DFT results

compound  space group  method  remark  result  lab value
1212-type TlBa2PrCu2O7  -  r2SCAN+U  4f levels left out  computed minimum direct band gap 0.98 eV; computed electronic band gap Eg with SOC included 0.96 eV  -
B1 KI  -  HSE06  -  computed minimum direct band gap 5.03 eV; computed electronic band gap Eg with SOC included 4.69 eV; computed spin-orbit-corrected direct band-gap energy 4.69 eV  band gap 6.3 eV (rocksalt, 80 K, direct, Γ15(3/2)-Γ1 interband threshold, optical absorption), band gap 6.3 eV (direct)
trigonal cesium thallium tin bromide (CsTlSnBr6)  P312, #149  HSE06  -  computed minimum direct band gap 2.75 eV; computed electronic band gap Eg with SOC included 2.51 eV; computed spin-orbit-corrected direct band-gap energy 2.69 eV  -
monoclinic HgTe2O2F10  C2/c, #15  HSE06  -  computed minimum direct band gap 4.29 eV  -
monoclinic AlSbI6  C2/m, #12  HSE06  -  computed minimum direct band gap 2.68 eV; computed electronic band gap Eg with SOC included 2.46 eV  -
CuBe2GaS4  I-42m  PBE0  -  computed minimum direct band gap 4.31 eV; ρ 3.52 g/cm^3; decomposition energy (negative if stable) 32 meV/atom  -
AgZnGaS3  Cm  HSE06  -  computed minimum direct band gap 1.99 eV; computed electronic band gap Eg with SOC included 1.94 eV  -
trigonal thallium vanadium oxide (Tl4V2O7)  P-3m1, #164  HSE06  -  computed minimum direct band gap 3.29 eV; computed electronic band gap Eg with SOC included 3.02 eV; computed spin-orbit-corrected direct band-gap energy 3.04 eV  -
triclinic C7H13N5  P-1, #2  HSE06  -  computed minimum direct band gap 6.95 eV; computed electronic band gap Eg with SOC included 6.90 eV  -
orthorhombic sodium aluminum titanium oxide (NaAlTiO4)  Pmc21, #26  HSE06  -  computed minimum direct band gap 3.92 eV  -
tetragonal barium zirconium sulfide (Ba2ZrS4)  I4/mmm, #139  HSE06  -  computed minimum direct band gap 1.56 eV  -
Ga3O3N  Pm  r2SCAN  -  computed minimum direct band gap 1.62 eV  -
orthorhombic holmium tantalum oxide (Ho3TaO7)  C2221, #20  GW (G₀W₀@r2SCAN)  4f levels left out  computed minimum direct band gap 5.98 eV; quasiparticle weight at the valence band maximum 0.77; Z_CBM 0.81; computed electronic band gap Eg with SOC included 5.67 eV; computed spin-orbit-corrected direct band-gap energy 5.88 eV  -
monoclinic potassium tin fluoride (K3SnF7)  Cm, #8  r2SCAN  -  computed minimum direct band gap 5.31 eV; computed electronic band gap Eg with SOC included 5.19 eV  -
EuS  Pm-3m  HSE06  -  computed minimum direct band gap 1.03 eV  -
tetragonal ordered Rb0.5Na0.5CuF4  I-4, #82  HSE06  -  computed minimum direct band gap 3.73 eV; computed electronic band gap Eg with SOC included 3.55 eV  -
triclinic Sr5Ca3Mn3Ti5O24  P1, #1  HSE06  -  computed minimum direct band gap 2.26 eV  -
triclinic C9H7ClN2O2  P-1, #2  HSE06  -  computed minimum direct band gap 2.54 eV; computed electronic band gap Eg with SOC included 2.34 eV  -
monoclinic manganese vanadium oxide (MnV4O5)  C2/m, #12  r2SCAN+U  -  computed minimum direct band gap 1.93 eV  -
orthorhombic cesium barium gallium telluride (CsBa2GaTe4)  Pnma, #62  HSE06  -  computed minimum direct band gap 2.70 eV  -
orthorhombic K3NbO(AsO4)2  Pnma, #62  r2SCANh  -  computed minimum direct band gap 4.78 eV; computed electronic band gap Eg with SOC included 4.78 eV; ρ 3.49 g/cm^3; decomposition energy (negative if stable) -21 meV/atom  -
hexagonal Ba4OBr6  P63mc, #186  HSE06  -  computed minimum direct band gap 5.78 eV; computed electronic band gap Eg with SOC included 5.70 eV  -
α-Zn3V2O8  -  HSE06  -  computed minimum direct band gap 4.41 eV  band gap 2.96 eV (powder, UV-vis absorption edge with integrating sphere)
rhombohedral silver nickel fluoride (AgNiF3)  R-3c, #167  HSE06  -  computed minimum direct band gap 4.17 eV  -